Simulation summary

Task: estimate the GGA-PBE result for NaRuAs [P4/nmm].
Answer: crystallographic density D$_{x}$ 5.65 g/cm^3, energy relative to competing phases -58 meV/atom, cohesive energy 4.00 eV per atom and electronic density of states at the Fermi level N(E$_{F}$) 0.29 per eV per atom

Task: estimate the r2SCAN+rVV10 result for Hf$_{4}$B$_{2}$Te$_{3}$ [R3m].
Answer: crystallographic density D$_{x}$ 9.96 g/cm^3, cohesive energy 6.02 eV per atom and electronic density of states at the Fermi level N(E$_{F}$) 0.54 per eV per atom

Q: What does r²SCAN give for C15 HfFe2 [Fd-3m]?
A: The crystallographic density D$_{x}$ is 11.09 g/cm^3, the energy relative to competing phases is -110 meV/atom, the cohesive energy is 5.49 eV per atom and the electronic density of states at the Fermi level N(E$_{F}$) is 0.47 per eV per atom.

Q: What does GGA-PBE give for SrRh$_{2}$ [Fd$\bar{3}$m]?
A: The crystallographic density D$_{x}$ is 8.37 g/cm^3, the energy relative to competing phases is -153 meV/atom, the cohesive energy is 4.59 eV per atom and the electronic density of states at the Fermi level N(E$_{F}$) is 1.44 per eV per atom.
When it is measured, the density is 8.605 g/cm³ (Cu2Mg type (C15)).

Task: estimate the r2SCAN+rVV10 result for KIO$_{2}$F$_{2}$ [Pca2$_{1}$].
Answer: crystallographic density D$_{x}$ 3.88 g/cm^3 and cohesive energy 3.22 eV per atom

Q: What does r²SCAN give for KHTeO$_{4}$ [C2/c]?
A: The crystallographic density D$_{x}$ is 3.97 g/cm^3 and the cohesive energy is 3.75 eV per atom.

Q: What does r2SCAN+rVV10 give for ScAl3C3 [P63/mmc]?
A: The crystallographic density D$_{x}$ is 3.33 g/cm^3 and the cohesive energy is 6.02 eV per atom.

Task: estimate the r2SCAN+rVV10 result for Rb$_{2}$MgSiS$_{4}$ [C2].
Answer: crystallographic density D$_{x}$ 2.61 g/cm^3, energy relative to competing phases 31 meV/atom and cohesive energy 3.96 eV per atom

Task: estimate the r²SCAN result for NaSr$_{2}$SbO [P4/mmm].
Answer: crystallographic density D$_{x}$ 4.53 g/cm^3, energy relative to competing phases 17 meV/atom and cohesive energy 3.80 eV per atom

Task: estimate the r²SCAN result for CoBeSi [Pnma].
Answer: crystallographic density D$_{x}$ 4.85 g/cm^3, energy relative to competing phases 233 meV/atom, cohesive energy 4.52 eV per atom and electronic density of states at the Fermi level N(E$_{F}$) 0.30 per eV per atom

Q: What does GGA-PBE give for Li$_{3}$YScSi$_{3}$ [P4/nmm]?
A: The crystallographic density D$_{x}$ is 2.78 g/cm^3, the energy relative to competing phases is 55 meV/atom, the cohesive energy is 3.85 eV per atom and the electronic density of states at the Fermi level N(E$_{F}$) is 0.30 per eV per atom.

Q: What does r2SCAN+U give for Ni$_{2}$Pd$_{3}$Au$_{2}$O$_{8}$ [P$\bar{1}$]?
A: The crystallographic density D$_{x}$ is 7.68 g/cm^3.

Q: What does r2SCAN+U give for TlCoO$_{2}$ [P2$_{1}$/m]?
A: The crystallographic density D$_{x}$ is 8.18 g/cm^3 and the energy relative to competing phases is 89 meV/atom.

Q: What does r2SCAN+D4 give for Cd(OH)$_{2}$ [P31m]?
A: The crystallographic density D$_{x}$ is 4.87 g/cm^3 and the energy relative to competing phases is 40 meV/atom.
Experimentally, Cd(OH)2 (trigonal, P-3m1) has a density of 4790 kg/m³, or 4.79 g/cm³ (288 K).

Q: What does r²SCAN give for NH4SnN2I3 [R3m]?
A: The crystallographic density D$_{x}$ is 2.92 g/cm^3, the energy relative to competing phases is 34 meV/atom and the cohesive energy is 3.17 eV per atom.

Q: What does GGA-PBEsol give for Sc$_{3}$SnB [Pm$\bar{3}$m]?
A: The crystallographic density D$_{x}$ is 4.50 g/cm^3 and the electronic density of states at the Fermi level N(E$_{F}$) is 0.29 per eV per atom.

Task: estimate the r²SCAN result for BaRu2Sb2 [I4/mmm].
Answer: crystallographic density D$_{x}$ 7.86 g/cm^3, cohesive energy 4.47 eV per atom and electronic density of states at the Fermi level N(E$_{F}$) 0.32 per eV per atom

Task: estimate the GGA-PBEsol result for CrB-type CaSi.
Answer: crystallographic density D$_{x}$ 2.459 g/cm^3, average distance from each atom to its closest neighbor 2.739 angstrom, lattice constant a 4.471 angstrom, b 10.65 angstrom, c-axis length 3.864 angstrom and mean distance d$_{avg}$ of the 15 nearest atoms from the Ca site 3.436 angstrom
When it is measured, the density is 2.39 g/cm³ (orthorhombic, 298 K) and a = 4.59, b = 10.795, c = 3.91 Å (diffraction, on the paper's own axes).

Q: What does r2SCAN+rVV10 give for Bi$_{2}$Cu$_{2}$O$_{5}$Br [P4/mmm]?
A: The crystallographic density D$_{x}$ is 7.61 g/cm^3, the cohesive energy is 3.86 eV per atom and the electronic density of states at the Fermi level N(E$_{F}$) is 0.31 per eV per atom.

Task: estimate the r²SCAN result for KSn3SbTe5 [Cm].
Answer: crystallographic density D$_{x}$ 5.56 g/cm^3 and cohesive energy 2.83 eV per atom

Task: estimate the r²SCAN result for CaRh$_{3}$Si$_{2}$ [Imma].
Answer: crystallographic density D$_{x}$ 7.07 g/cm^3, cohesive energy 5.62 eV per atom and electronic density of states at the Fermi level N(E$_{F}$) 0.34 per eV per atom

Task: estimate the r2SCAN+rVV10 result for Y$_{2}$Cl$_{3}$ [C2/m].
Answer: crystallographic density D$_{x}$ 3.69 g/cm^3, energy relative to competing phases -61 meV/atom and cohesive energy 4.76 eV per atom

Q: What does r2SCAN+U give for MnF$_{3}$ [Fm$\bar{3}$m]?
A: The crystallographic density D$_{x}$ is 3.26 g/cm^3 and the energy relative to competing phases is 20 meV/atom.
Measurements on MnF3 (triclinic, distorted rhombohedral, P-1) find a density of 3.66 g/cm³ (powder, X-ray diffraction).

Task: estimate the r²SCAN result for MnSn$_{2}$F$_{6}$ [P1].
Answer: crystallographic density D$_{x}$ 4.87 g/cm^3, energy relative to competing phases 12 meV/atom and cohesive energy 4.22 eV per atom